Computed values

LiBiOSe in P4/nmm, -2.25% (001) biaxial strain / PBEsol (remark: without LO-TO splitting) / maximum zone-center phonon frequency (no LO-TO splitting): 482 cm^-1
Ga6Al5 in C2/m / r2SCAN / enthalpy of formation: 0.10 eV/atom
rocksalt magnesium telluride, +4.5% (111) biaxial strain / r2SCAN / average volume per atom: 28.0 Å³ per atom [expt.: unstrained MgTe (P63mc): volume 32.42 Å³/atom (diffraction)]
AgAlBrCl3 in P1 / r²SCAN+rVV10 / 4d-projected electron count per Ag site in the occupied bands: 9.9 / centre of gravity of the occupied Ag 4d states with respect to the top of the valence band: -1.46 eV / 3p-projected electron count per Al site in the occupied bands: 1.5 / 4p-projected electron count per Br site in the occupied bands: 5.4 / centre of gravity of the occupied Br 4p states with respect to the top of the valence band: -1.84 eV / 3p-projected electron count per Cl site in the occupied bands: 5.5
K4(H3AsO4)(HSO4)2(SO4) in P-1 / HSE06 / calculated Eg (with SOC): 6.41 eV
Cu4InSn2Sb in Pmm2 / AM05 / density of states within about 0.2 eV of the Fermi energy: 0.341 states/eV per atom
Y2Pd6B in R-3m / r2SCAN / average volume per atom: 16.2 Å³ per atom
CuRuTeO6 in C2/c / r²SCAN+U / average Bader volume per Cu atom: 9.9 Å³ / average Bader volume per Ru atom: 10.7 Å³ / average Bader volume per Te atom: 8.8 Å³ / average Bader volume per O atom: 12.0 Å³
Cs2KRbAu2P2 in Pm / HISS+SOC / lowest q = 0 optical phonon frequency ν_opt (minus sign if imaginary): 29.26 cm^-1
Ba3Zn8In3 in Immm / r2SCAN / unscreened Drude plasma energy: 3.58 eV / lowest principal unscreened plasma frequency: 3.13 eV / lowest plasmon frequency: 10.63 eV / localised surface plasmon Q factor (−ε1/ε2) for 633 nm light: 0.59 / solar energy absorption of an opaque layer: 31 % / fraction of daylight transmitted by a 10-nm-thick film: 22 %
bismuth oxytelluride (Bi2O2Te) in I4/mmm, -1.6% (001) biaxial strain / TM / density of states within about 0.2 eV of the Fermi energy: 0.051 states/eV per atom / total energy per atom referenced to zero strain: 6.077 meV per atom / mean biaxial stress (tension positive): -2.872 GPa
Na2ThSnTe4 in P2/m, 119Sn nuclear gamma resonance (NGR) spectrum / r²SCAN+rVV10 / δ(Sn) relative to CaSnO3 or SnO2: 3.74 mm/s / quadrupole splitting (QS) at the Sn site: -0.25 mm/s / principal EFG component Vzz at the Sn site: 3.06 ×10²¹ V/m² / ηQ(Sn): 0.07
Mn3Cr2V(PO4)6 in P1 / r²SCAN+U / conduction-band effective mass: 1.80 m_0
HgGeS in Pmmn / HSE06 with spin–orbit coupling / Sc (undoped, 300 K): -1 uV/K / Sc (undoped, 600 K): -5 uV/K / Sc (undoped, 900 K): -18 uV/K
BaAu3Ga in P4/nmm / r2SCAN / enthalpy of formation: -0.64 eV/atom
Mg2Al2O5 in Ima2 / PBEsol / average volume per atom: 9.7 Å³ per atom
ErCrO4 in I4122 / r²SCAN+U shifted to the HSE06 gap / refractive index in the long-wavelength limit: 2.17 / high-frequency dielectric constant: 4.71 / refractive index at a wavelength of 589 nm: 2.54 / long-wavelength refractive-index anisotropy: 0.176 / double refraction for 589 nm light: 0.132 / lowest photon energy with direct absorption coefficient α_dir ≥ 1 μm⁻¹: 2.33 eV
Nb2WCr in P4/mmm / r2SCAN / optical reflectivity R at 450 nm: 58 % / optical reflectivity R at 550 nm: 57 % / optical reflectivity R at 633 nm: 57 % / optical reflectivity R at 650 nm: 57 %
AlGa3N4(010) [Cm] [wurtzite (11-20)]/ZrSiO4(110) [I41/amd] interface / r²SCAN+rVV10 / W_sep: 1.15 J/m² / closest atomic contact across the interface: 1.74 angstrom / interfacial dipole: -0.09 eV
Y2Br4ICl in Cm / r²SCAN+rVV10 / enthalpy of formation: -2.35 eV/atom
NiRh2Pt in I-4m2 / r²SCAN with spin–orbit coupling / Ni orbital moment for magnetization along the c axis: 0.056 μ_B
SrLa3Cu4O10 in Pm / HSE06 / maximum absolute local magnetic moment on Cu (atomic-sphere integration): 0.63 μ_B
RhSb2 in P21/c / r2SCAN / 4d-projected electron count per Rh site in the occupied bands: 8.4 / centre of gravity of the occupied Rh 4d states with respect to the top of the valence band: -3.06 eV / 5s-projected electron count per Sb site in the occupied bands: 1.7 / centre of gravity of the occupied Sb 5s states with respect to the top of the valence band: -9.60 eV / 5p-projected electron count per Sb site in the occupied bands: 3.2 / centre of gravity of the occupied Sb 5p states with respect to the top of the valence band: -3.38 eV
Ni9AuBi2 in P4/mmm / SevenNet-l3i5 (machine-learned potential) / second-order elastic constant C44: 59.44 GPa / Voigt-Reuss-Hill Poisson ratio ν_VRH: 0.353 / longitudinal sound speed in the polycrystalline material: 4.411 km s⁻¹ / transverse elastic wave velocity in the polycrystal: 2.100 km s⁻¹ / elastic Debye temperature θD: 295.2 K
V6FeRu5 in Immm / r2SCAN / magnetization M: 0.07 μ_B/atom
Mn2HfTiO6 in R3 / HSE06 / calculated bandgap energy: 3.57 eV
KNpGeO5 in C2/c / r2SCAN / splitting between the top valence band and the next same-spin band: 0.00 eV
MnNiRhSn in I-4m2 / r2SCAN / N_3d(EF) of Mn in states/(eV·Mn atom): 0.22 / N_3d(EF) of Ni in states/(eV·Ni atom): 0.33 / N_4d(EF) of Rh in states/(eV·Rh atom): 0.38 / N_5s(EF) of Sn in states/(eV·Sn atom): 0.037 / N_5p(EF) of Sn in states/(eV·Sn atom): 0.31
YScNiZn in F-43m / r2SCAN / real part of the dielectric constant at a wavelength of 633 nm: 1.1 / optical dielectric constant (imaginary part, 633 nm): 9.8
R-3m ScAlCO(01-12) on Ia-3 Sc2O3(100) / r²SCAN+rVV10 with HSE06 band edges / valence band lineup (film measured from the substrate): 3.87 eV / conduction band lineup (film measured from the substrate): -0.65 eV
In3GaAs4 in P-4m2, +1.5% biaxial strain in the (110) plane / r2SCAN / a-axis lattice constant: 4.237 angstrom / c-axis length: 12.21 angstrom / D_calc: 5.412 g/cm3 / average nearest-neighbour interatomic distance: 2.595 angstrom / d_min(As–first shell): 2.516 angstrom / maximum first-shell As–neighbour separation r_max: 2.648 angstrom
AgGeIrO6 in C2/c / r2SCAN / stiffness coefficient c44: 24.3 GPa / stiffness coefficient c55: 31.0 GPa / stiffness coefficient c66: 63.0 GPa / stiffness coefficient c15: 4.4 GPa / stiffness coefficient c25: 4.5 GPa / stiffness coefficient c35: 7.6 GPa